DFT results

Formula	Space group	System	Theory	Remark	Result	experiment
FeOBr	Pmmn, orthorhombic	-	r2SCAN+U+rVV10	-	layer thickness between outermost nuclei 5.51 Å; layer strain when freed 0.0 %; layer spacing in the crystal 8.40 Å; shortest contact between layers 3.83 Å	-
NdHfSbO₆	P312, trigonal	-	HSE06	-	electronic permittivity 3.62; lowest optical vibration at Γ 101 cm⁻¹; highest vibration at Γ, with the longitudinal shift 702 cm⁻¹	-
Li₂BeH₄	P2₁/c, monoclinic	-	r2SCAN	-	hydrostatic bulk modulus 28.4 GPa	-
Na₄Ni₃Sb₂O₁₀	C2/m, monoclinic	-	r2SCAN+U	-	field gradient Vzz (Sb) -10.4 ×10²¹ V/m²; field gradient's asymmetry (Sb) 0.21; quadrupole coupling size (Sb) 136 MHz; highest NQR line (Sb) 40.5 MHz	-
RbY(SeO₃)Cl₂ (011)	P-1, triclinic	Cl termination above O	r2SCAN	-	surface energy 0.26 J/m²	-
Pd₂GeO₆	C2/m, monoclinic	temperature: 600 K	r2SCAN+rVV10	-	lattice thermal conductivity within one 100 nm grain (a) 14 W/(m K); lattice thermal conductivity within one 100 nm grain (b) 28 W/(m K); lattice thermal conductivity within one 100 nm grain (c) 11 W/(m K)	-
Sr3Sn2O7	I4/mmm	-	r2SCAN	-	distance to the next valence band 0.03 eV	-
GaIrS	Pmn2₁, orthorhombic	-	r2SCAN	signs depend on the cell's orientation	piezoelectric stress coefficient (e15) -0.15 C/m²; piezoelectric stress coefficient (e24) 0.24 C/m²; piezoelectric stress coefficient (e31) 0.13 C/m²; piezoelectric stress coefficient (e32) 0.35 C/m²; piezoelectric stress coefficient (e33) 0.38 C/m²	-
MgAl₂Te₂Se₂	C2, monoclinic	-	r2SCAN+rVV10 and r2SCAN	-	strongest infrared line 295 cm-1; strongest infrared line's intensity 447 km/mol; total infrared intensity 2247 km/mol; highest polar longitudinal frequency 379 cm-1	-
Y₂NiZnO₆	R-3, rhombohedral	-	vdW-DF2	doubtful	hole mass (harmonic mean over directions) 2.734 m_e	-
1T-TiS₂	P-3m1, trigonal	Bi_S center, site fraction 1/18	HSE06+D3(BJ)	doubtful: it includes the strain energy of another functional's geometry	substitution energy 2.72 eV	-
RaSrTe2	R-3m	-	r2SCAN+rVV10	-	mean Bader basin volume (Ra) 33.9 Å³; mean Bader basin volume (Sr) 21.3 Å³; mean Bader basin volume (Te) 56.0 Å³	-
NiCu₃	Pm-3m, cubic	-	r2SCAN	-	rms displacement along one axis at 298 K (Ni) 0.074 Å; rms displacement along one axis at 298 K (Cu) 0.074 Å	-
Pt₂Al₃	P-3m1, trigonal	-	HSEsol	-	energy of formation -1.16 eV per atom	formation enthalpy = -475 kJ/mol (quoted from the de Boer and Pretorius compilations)
AcMgIO₆	P312, trigonal	-	r2SCAN shifted to the HSE06 gap	-	refractive index at long wavelengths 1.81; electronic permittivity 3.27; refractive index at 589 nm 1.83; birefringence at long wavelengths 0.006; birefringence at 589 nm 0.006; Abbe number 48	-
CsBeP	C2/m, monoclinic	-	HSE06	-	calculated band gap 2.48 eV	-
Au2PtIn	I-4m2	-	r2SCAN	-	absorption of a small sphere in water (400 to 700 nm) 18 μm²/μm³; absorption of a small sphere in water (700 to 1350 nm) 5.6 μm²/μm³	-
Li2UPuN4	I-4m2	-	r2SCAN	-	hole mass (in the ab plane) 1.4 m_e; hole mass (along c) 38 m_e	-
C₇H₇NO₅	P2₁/c, monoclinic	-	HSE06	-	calculated band gap 4.78 eV	-
AgGaGeS₄	I-4, tetragonal	-	r2SCAN	-	nearest neighbours (Ge–S) 2.23 Å; nearest neighbours (Ga–S) 2.29 Å; nearest neighbours (Ag–S) 2.55 Å	-
BaRhCu₂	R3m, rhombohedral	-	r2SCAN with the coupling to phonons	-	Sommerfeld coefficient γ in r2SCAN 5.06 mJ/(mol K²)	-
C₁₂H₁₅ClN₂OS	P-1, triclinic	-	r2SCAN+rVV10 shifted to the HSE06 gap	-	onset of direct absorption at 1 per μm 4.92 eV; calculated onset above band gap 0.01 eV; onset of direct absorption at 10 per μm 4.94 eV; direct absorption at 589 nm 0.00 per μm; efficiency of an ideal solar cell 0.5 μm thick by direct absorption 0.0 %	-
YZrTaN₃	P2₁/m, monoclinic	-	r2SCAN	-	unscreened plasma energy of free electrons 2.82 eV; least unscreened plasma energy over polarisations 2.24 eV; lowest plasmon 14.36 eV; sunlight absorbed by an opaque piece 60 %; daylight through a 10 nm film 47 %; width of hyperbolic range 0.00 eV	-
ordered Mg₀.₁₂₅Zn₀.₈₇₅O	Cm, monoclinic	Al_Mg center, under the most favorable growth conditions for the defect	r2SCAN with HSE06 band edges	further charges may be stable	formation energy with Fermi level at valence band top (charge +1) -2.52 eV; formation energy with Fermi level at valence band top (charge 0) 0.25 eV	-
Fe3O4	Cmcm	-	r2SCAN+U	-	rms displacement at 298 K (Fe, a) 0.067 Å; rms displacement at 298 K (Fe, b) 0.071 Å; rms displacement at 298 K (Fe, c) 0.089 Å; rms displacement at 298 K (O, a) 0.073 Å; rms displacement at 298 K (O, b) 0.075 Å; rms displacement at 298 K (O, c) 0.079 Å	-
C₁₀H₈N₂O₄	C2/c, monoclinic	-	r2SCAN+rVV10	-	electron mass (at 17° from the normal to the ab plane) 8.9 m_e; electron mass (along b) 20 m_e; electron mass (at 17° from a) 30 m_e	-
SrCu₂O₂	I4₁/amd, tetragonal	F_O center, under the most favorable growth conditions for the defect	r2SCAN with HSE06 band edges	-	formation energy with Fermi level in mid gap 2.71 eV	-
Sc₂SbSe	Pnma, orthorhombic	-	HSE06	-	calculated band gap 0.00 eV	-
Lu₂Mo₄O₁₅	P2₁/c, monoclinic	-	r2SCAN	-	elastic constant (C46) -6.3 GPa	-
GaAl₂As₃	Cc, monoclinic	-	r2SCAN	-	hole Frohlich coupling 0.256; hole polaron binding 11 meV; hole polaron mass 0.50 m_e; mean longitudinal polar phonon 43 meV	-
BiPtAlO₆	P-31c, trigonal	-	r2SCAN	-	volume 11.1 Å³ per atom	-
HgCd4STe4	I-4	-	r2SCANh	-	calculated band gap 1.36 eV	-